First-principles data

Q: What does GGA-PBEsol give for tetragonal Cl1 K2 O1 Rb1 [P4/mbm]?
A: The lowest optical phonon at the zone centre (negative if imaginary) is 33.97 cm⁻¹.

Q: What does r2SCAN+D3(BJ) give for rhombohedral In3 Te4 [R$\bar{3}$m] (uniaxial [1$\bar{1}$00] strain of -1.5%)?
A: The lowest optical phonon at the zone centre (negative if imaginary) is 14.52 cm⁻¹.

Task: estimate the MACE-MPA-0 (machine-learned potential) result for tetragonal ordered VNiGe$_{0.5}$Si$_{0.5}$ [P4mm].
Answer: lowest optical phonon at the zone centre (negative if imaginary) 112.0 cm⁻¹

In experiments on unstrained CdTe (F-43m), the thermal conductivity is 0.06 W/(cm K) (300 K) and the thermal conductivity is 7.5 W/(m K) (300 K). In experiments on unstrained CdTe (zincblende, F-43m), the thermal conductivity is 0.06 W/(cm K), or 6 W/(m K).
Q: What does r²SCAN give for cadmium(II) telluride (CdTe) (uniaxial [001] strain of +3%)?
A: The lowest optical phonon at the zone centre (negative if imaginary) is 134.2 cm⁻¹, the mean lattice thermal conductivity at 300 K is 6.719 W/(m K), the lattice thermal conductivity across the c axis at 300 K is 6.591 W/(m K), the lattice thermal conductivity along the c axis at 300 K is 6.976 W/(m K) and the mean lattice thermal conductivity at 300 K with a single isotope of each element is 6.867 W/(m K).